Computed values

1. CoMn5(PO4)6 (No. 1): HSE computed smallest direct gap 2.07 eV
2. Li2Sr4Si4ON8 (P4/mnc): HSE computed smallest direct gap 3.66 eV, computed band gap with SOC 3.66 eV
3. BSCCO-2212 (BSCCO-2212) (No. 37): HSE computed smallest direct gap 1.46 eV
4. vacancy-ordered double perovskite cesium hexabromotellurate(IV), r2SCAN+rVV10 optimized structure: DD-r2SCANH with spin-orbit coupling computed smallest direct gap 3.46 eV
5. cubic N2O4 (Im-3): HSE computed smallest direct gap 4.41 eV
6. Ba3GeO (Pnma): GW (G₀W₀@r2SCAN) computed smallest direct gap 0.71 eV, spectral weight of the quasiparticle peak at the VBM 0.72, Z_CBM 0.73, computed band gap with SOC 0.69 eV, computed lowest direct bandgap including spin-orbit interaction 0.69 eV; vs observed: optical gap 0.58 eV (at an unstated temperature, by diffuse reflectance, on a polycrystal), band gap 0.58 eV (orthorhombic inverse perovskite, ceramic, 300 K, diffuse reflectance)
7. Cs2LiCoO4 (Fddd): HSE computed smallest direct gap 2.42 eV
8. Mn5Si3O12 (No. 88): r2SCAN+U computed smallest direct gap 1.29 eV